Simulation summary

GeSSe, atomically thin sheet, +1% equibiaxial in-plane strain | PBEsol | strain energy 1.389 meV atom⁻¹ | avg. in-plane σ2D (tension > 0) 0.972 N/m
Li₇Sn₂ (Cmmm, no. 65) | r2SCAN | ΔEf -0.41 eV per atom [expt.: formation enthalpy -366 kJ/mol (taking Li₁₃Sn₅'s enthalpy from a CALPHAD assessment, at 298 K, from hydrogen sorption equilibria)]